Computed values

formula	symmetry	method	result	measured
manganous ferrite (MnFe$_{2}$O$_{4}$)	I$\bar{4}$2m	r2SCAN+U	computed smallest direct gap 2.42 eV	-
Ag$_{3}$AsI$_{6}$	C2/m	HSE06	computed smallest direct gap 1.94 eV	-
zirconium(II) chloride (ZrCl$_{2}$)	P$\bar{6}$m2	HSE06+D3	computed smallest direct gap 2.19 eV; density ρ 4.11 g/cm3; formation energy ΔE$_{cp}$ relative to the most competing phases 24 meV per atom	-
Cs$_{2}$Zn$_{3}$TeS$_{3}$	Cc	HSE06	computed smallest direct gap 3.42 eV	-
monoclinic NaSbS2	C2/c	HSE06	computed smallest direct gap 1.68 eV; density ρ 3.52 g/cm3; formation energy ΔE$_{cp}$ relative to the most competing phases -48 meV per atom	NaSbS2 (alloy, Fm-3m): smallest direct gap = 2.0 eV (film, optical absorption); NaSbS2 (β, NaCl type, high-temperature modification, Fm-3m): density = 3.6 g/cm³ (X-ray density)
LaTi2O5F	Pnma	HSE06	computed smallest direct gap 4.62 eV	-
Sr$_{3}$SnSeS$_{3}$	Cm	HSE06	computed smallest direct gap 1.79 eV; computed SOC-corrected band gap 1.69 eV; density ρ 4.13 g/cm3; formation energy ΔE$_{cp}$ relative to the most competing phases 27 meV per atom	-
Rb2Ag2Ni(CN)4	C2/m	HSE06	computed smallest direct gap 0.86 eV	-
BeB$_{2}$O$_{4}$	Pna2$_{1}$	HSE06	computed smallest direct gap 10.49 eV; density ρ 3.22 g/cm3; formation energy ΔE$_{cp}$ relative to the most competing phases 10 meV per atom	-
Li2TiWO6	Pc	HSE06	computed smallest direct gap 4.23 eV; computed SOC-corrected band gap 4.19 eV	-
Cs2Rb3AgSb2	R-3m	HSE06	computed smallest direct gap 1.73 eV; computed SOC-corrected band gap 1.45 eV	-
monoclinic BaBiO3	C2/m	HSE06	computed smallest direct gap 2.02 eV; density ρ 7.97 g/cm3	BaBiO3 (orthorhombic): density = 7.88 g/cm³
CsTiI$_{3}$	P6$_{3}$/mmc	r2SCAN+rVV10	computed smallest direct gap 0.79 eV	-
Sr$_{4}$Fe$_{2}$O$_{7}$	C2/m	r2SCAN+U	computed smallest direct gap 2.30 eV	-
antifluorite dilithium selenide	-	HSE06	computed smallest direct gap 4.41 eV; density ρ 2.89 g/cm3; formation energy ΔE$_{cp}$ relative to the most competing phases -326 meV per atom	density = 2.91 g/cm³
K$_{2}$PdP$_{2}$	Cmcm	PBE	computed smallest direct gap 1.45 eV	-